Measured properties

Fe2H8C2S4N8O7 (P-1, Z = 2, 100 K, diffraction) | experimental | cell volume 793.6 Å³, or 12.80 Å³ per atom
Ag6Te4W3O20 (C2/c, 132 atoms per cell, 293 K, diffraction) | experimental | cell volume 1903 Å³, or 14.41 Å³ per atom
ScMn2 (MgZn2 type (C14), P63/mmc, 12 atoms per cell) | experimental | cell volume 181.6 Å³, or 15.13 Å³ per atom
PuCl3 (hexagonal, P63/m, 8 atoms per cell) | experimental | cell volume 200.9 Å³, or 25.11 Å³ per atom
Mn3Ga (Al3Ti type, I4/mmm, 8 atoms per cell, powder, 300 K, XRD Rietveld refinement) | experimental | cell volume 108.5 Å³, or 13.56 Å³ per atom
TlFe3Te3 (P63/m, Z = 2, diffraction) | experimental | cell volume 319.7 Å³, or 22.84 Å³ per atom
Zn2AgAu (Fm-3m, 16 atoms per cell, diffraction) | experimental | cell volume 249.5 Å³, or 15.60 Å³ per atom
LiZnP (MgAgAs type, F-43m, Z = 4) | experimental | cell volume 190.6 Å³, or 15.88 Å³ per atom
SnH22C6N2Cl4 (P-1, Z = 1, 297 K, diffraction) | experimental | cell volume 382.1 Å³, or 10.92 Å³ per atom
Mn2GeSe4 (Pnma, Z = 4, diffraction) | experimental | cell volume 653.8 Å³, or 23.35 Å³ per atom
LiH (NaCl type, Fm-3m, Z = 4, 300 K, 6Li isotope) | experimental | cell volume 68.17 Å³, or 8.52 Å³ per atom
ZnSeO4 (Cmcm, Z = 4, powder, 302 K) | experimental | cell volume 294.3 Å³, or 12.26 Å³ per atom